Calculated properties

Mg4PtAg2 (R-3m) by r²SCAN -> single-crystal elastic constant C11 114 GPa, single-crystal elastic constant C12 54.0 GPa, single-crystal elastic constant C13 42.1 GPa, single-crystal elastic constant C33 107 GPa, single-crystal elastic constant C44 32.2 GPa, single-crystal elastic constant C14 -3.1 GPa
AgRuS₃ (P2₁, #4) by r2SCAN+rVV10 -> average volume per atom 16.7 Å3/atom
PbBi₆Te₁₀ (R-3m, #166) by r2SCAN+rVV10 -> distance to the convex hull 0.0 meV per atom, atomization energy per atom 2.85 eV/atom, crystallographic density D_x 7.66 g cm⁻³, formation energy with SOC -0.217 eV/atom [experiment: formation enthalpy = -333 kJ/mol (298 K)]
Rb₂SiS₃ (C2/m, #12) by r2SCAN+rVV10 -> G 9.3 GPa, modulus of elasticity in tension 24.3 GPa, Poisson's ratio (μ) 0.31, crystallographic density D_x 2.82 g cm⁻³, bulk modulus 20.6 GPa, elastic anisotropy (universal index) 3.0
Fe₆OF₁₁ (Cm, #8) by HSE -> max abs(m) in Fe atomic spheres 3.87 μ_B, max abs(m) in O atomic spheres 0.24 μ_B
sanbornite (BaSi₂O₅), negative charge carriers (e⁻) by r2SCAN+SOC -> maximum power factor per unit relaxation time (PF/τ) at room temperature 2.8 ×10¹⁰ W/(m K² s), maximum power factor per unit relaxation time (PF/τ) at 600 K 8.1 ×10¹⁰ W/(m K² s), maximum power factor per unit relaxation time (PF/τ) at 900 K 14 ×10¹⁰ W/(m K² s)
Ta₂FePdSn₂ (I-42d, #122) by r²SCAN -> theoretical direct band gap with SOC 1.01 eV
B-Ta2O5 (C2/c), Zn on Ta's site, in the growth that favours it most by r2SCAN with HSE06 band edges (remark: further charges may be stable) -> defect formation energy at mid-gap 2.31 eV
La2Ti2O7 (C2/m) by r²SCAN -> La 5d orbital occupancy per atom 1.1, occupied La 5d band center relative to the valence band maximum -2.05 eV, La 4f orbital occupancy per atom 0.2, occupied La 4f band center relative to the valence band maximum -1.15 eV, Ti 3d orbital occupancy per atom 2.0, occupied Ti 3d band center relative to the valence band maximum -2.22 eV
LaNiCuAl₂ (P4/nmm, #129) by r²SCAN -> crystallographic density D_x 5.76 g cm⁻³
3R-ZrCl₂ by HSE06+SOC -> Seebeck coefficient at zero doping and T = 900 K 142 μV K⁻¹
InAl4Sb5 (I-4m2), -1.6% biaxial strain in the (001) plane by r²SCAN -> lowest zone-center optical phonon frequency (negative if imaginary) 41.78 1/cm, average electronic part of the relative permittivity 10.82, isotropically averaged refractive index n(λ → ∞) 3.289
C9H12ClN3O3Zn (P-1) by HSE -> theoretical minimum vertical gap between the valence and conduction bands 3.20 eV, theoretical band gap including spin-orbit coupling 3.20 eV
amorphous Ge28Ga17Se55 by r2SCAN+rVV10 (remark: a learned potential made the glass) -> site-averaged Ga Born charge 2.61 e, site-averaged Ge Born charge 2.20 e, site-averaged Se Born charge -1.94 e
KCuAu₂S₂ (C2/m, #12) by r2SCAN+rVV10 -> electron band mass 0.42 m_e
Ba₂TmNbO₆ (Fm-3m, #225), vacant O site, under the most favorable growth conditions for the defect by r2SCAN with HSE06 band edges (remark: further charges may be stable) -> defect formation energy at mid-gap -1.49 eV
monolayer Sb₂Te₂Se stacked on monolayer SnSe₂ by HSE06 with r2SCAN's spin-orbit shift (remark: unreliable, as it has next to no gap) -> theoretical band gap of SnSe₂ 1.45 eV, theoretical band gap of Sb₂Te₂Se 0.762 eV
GaAl₂B₂N₅ (R3m, #160), biaxial ε_∥ = -1.5%, (0001) plane by GGA-PBEsol -> average volume per atom 8.6 Å3/atom
Ag2Ga4Al (R-3m) by r²SCAN -> lightness (L*) 92, color coordinate a* 1, CIELAB yellow-blue coordinate b* -1, C* value in CIELAB color space 1
ordered Ba₀.₂₅Sr₀.₇₅ (R-3m, #166) by r²SCAN -> average volume per atom 57.7 Å3/atom
spessartine (Mn₃Al₂Si₃O₁₂) by BLYP -> ΔH_f -2.50 eV/atom [experiment: formation enthalpy = -5686.9 kJ/mol, or -2.947 eV/atom (spessartine, 298 K)]
In₃Bi₂ (C2/c, #15) by r2SCAN+rVV10 -> ε_2^inter(0.5 eV) 92, ε_2^inter(0.75 eV) 59, ε_2^inter(1 eV) 52, ε_2^inter(1.25 eV) 47, ε_2^inter(1.5 eV) 42, ε_2^inter(2 eV) 31
ZnTe (P6422) by r2SCAN+rVV10 -> theoretical volume deformation potential of the minimum direct band gap -5.67 eV, bulk modulus 57.2 GPa [experiment: ZnTe (zinc blende (ZnTe-I), F-43m): bulk modulus = 50.6 GPa (powder, high-pressure XRD)]
LaYO3 (Ibca) by r²SCAN -> average volume of lanthanum atoms by Bader partitioning 19.5 Å3, average volume of yttrium atoms by Bader partitioning 13.4 Å3, average volume of oxygen atoms by Bader partitioning 16.7 Å3
Li₄P₂S₆ (P-3m1, #164), T = 300 K by r²SCAN -> phonon thermal conductivity along the a axis 1.7 W m-1 K-1, κ_L along b 1.7 W m-1 K-1, c-axis lattice thermal conductivity 1.4 W m-1 K-1
ScHfCoIr (F-43m, #216) by r²SCAN -> total magnetic moment per atom 0.26 Bohr magnetons per atom
PbGe2O6 (P42/mnm), temperature: 300 by Boltzmann equation in r2SCAN -> Tr(κ_L)/3 at room temperature from DFT (r2SCAN) and the Boltzmann transport equation 11.49 W m-1 K-1, minimum principal component of κ_ph(300 K) from the BTE at the r²SCAN level 11.30 W m-1 K-1, highest-to-lowest directional ratio of lattice thermal conductivity κ_l at room temperature obtained by solving the BTE with r2SCAN force constants 1.05, mean fractional phonon linewidth ⟨Γ/ω⟩ at room temperature from r²SCAN 1.6 %, proportion of the phonon thermal conductivity due to interband tunnelling at room temperature in r2SCAN 4.07 %
Ba₂IrTaO₆ (Fm-3m, #225) by r²SCAN (remark: without LO-TO splitting) -> highest-frequency Γ mode without LO–TO splitting 807 1/cm
CsTl₂NbTe₄ (I-42m, #121) by GGA-PBEsol -> lowest zone-center optical phonon frequency (negative if imaginary) 17.19 1/cm
SrRh₂SnBi (P4/nmm, #129) by r²SCAN -> Rh 4d orbital occupancy per atom 8.6, normalized first moment of the occupied Rh 4d projected density of states about E_F -2.33 eV, Sn 5s orbital occupancy per atom 1.4, normalized first moment of the occupied Sn 5s projected density of states about E_F -7.74 eV, Sn 5p orbital occupancy per atom 2.8, normalized first moment of the occupied Sn 5p projected density of states about E_F -3.05 eV
C₂H₈ClNOPb (P-1, #2) by HSE06+D3(BJ) -> ΔH_f -0.12 eV/atom
Ba₄GeP₄ (P4₂/nmc, #137) by r2SCAN+rVV10 -> average volume of barium atoms by Bader partitioning 29.2 Å3, average volume of germanium atoms by Bader partitioning 15.4 Å3, average volume of phosphorus atoms by Bader partitioning 37.2 Å3